Simulation summary

At the LDA level, CaPdAuP$_{2}$ [I-4m2] shows a computed E$_{gap}$ of 0.00 eV.
At the r2SCAN level, K3W2Si2N8 [P-4] shows a computed E$_{gap}$ of 0.00 eV.
At the HSE06 level, La$_{3}$PS$_{2}$ [Immm] shows a computed E$_{gap}$ of 0.00 eV.
According to HSE06, Pb$_{3}$MgSnTe$_{5}$ [R3m] has a computed E$_{gap}$ of 0.78 eV.
According to HSE06, BaCo$_{2}$P$_{2}$ [P3$_{2}$21] has a computed E$_{gap}$ of 0.61 eV.
According to r2SCAN+rVV10, Ra$_{2}$Te$_{3}$ [P-1] has a computed E$_{gap}$ of 1.20 eV.
At the r2SCAN+U level, Ac$_{2}$ZnCrO$_{6}$ [P4/mmm] shows a computed E$_{gap}$ of 0.41 eV.
At the HSE06 level, LaCuO$_{2}$ [P6$_{3}$/mmc] (+0.5% (0001) biaxial strain) shows a computed E$_{gap}$ of 3.86 eV.
At the vdW-DF2 level, Cs$_{2}$GeCl$_{5}$Br [I4mm] shows a computed E$_{gap}$ of 0.94 eV.
At the HISS level, a CsTeSe$_{3}$(001) slab [P2$_{1}$/c] (19.6 Å thick film) shows a computed E$_{gap}$ of 1.61 eV.
According to HSE03, CdCuOS [P4/nmm] (+1.5% (100) biaxial strain) has a computed E$_{gap}$ of 0.00 eV.
At the HSE12s level, ordered In$_{0.5}$Ga$_{0.5}$N [R-3m] (at 3 gigapascals) shows a computed E$_{gap}$ of 1.98 eV. Experiment gives In0.5Ga0.5N (alloy, wurtzite, P63mc) a band gap of 1.75 eV (film, 295 K, optical absorption).
According to PBEsol, an Au$_{4}$GaSnSb$_{2}$(100) slab [I4/mmm] (11.2 Å thick film) has a computed E$_{gap}$ of 0.00 eV.
According to HSE06, SrAg2Se2 [I41/amd] has a computed E$_{gap}$ of 2.56 eV.
At the HSE06 level, CdIBr [P3m1] shows a computed E$_{gap}$ of 3.18 eV.
According to r2SCAN, RbY$_{2}$TlSe$_{4}$ [P-6m2] (+1% (11-20) biaxial strain) has a computed E$_{gap}$ of 2.13 eV.
At the r2SCANh level, Sc4N2Te3 [Pnma] (-1.5% uniaxial strain along [100]) shows a computed E$_{gap}$ of 1.87 eV.
According to HSE06, ThPuCl6 [R-3] has a computed E$_{gap}$ of 1.33 eV.
At the HSE06 level, Fr2TbAgBr6 [Fm-3m] (remark: 4f levels left out) shows a computed E$_{gap}$ of 4.52 eV.
At the HSE06 level, YCr$_{2}$MoO$_{6}$ [R3] shows a computed E$_{gap}$ of 2.50 eV.
At the HSE06 level, WPtAg [P4/nmm] shows a computed E$_{gap}$ of 0.00 eV.
According to HSE06, Rb$_{3}$V$_{2}$Cl$_{9}$ [P6$_{3}$/mmc] has a computed E$_{gap}$ of 2.34 eV.
At the HSE06 level, C$_{4}$H$_{8}$Cl$_{2}$O [C2/c] shows a computed E$_{gap}$ of 5.50 eV.
At the HSE06 level, a Rb$_{2}$LiAlH$_{6}$(110) slab [Fm-3m] (11.3 Å thick film) shows a computed E$_{gap}$ of 3.19 eV.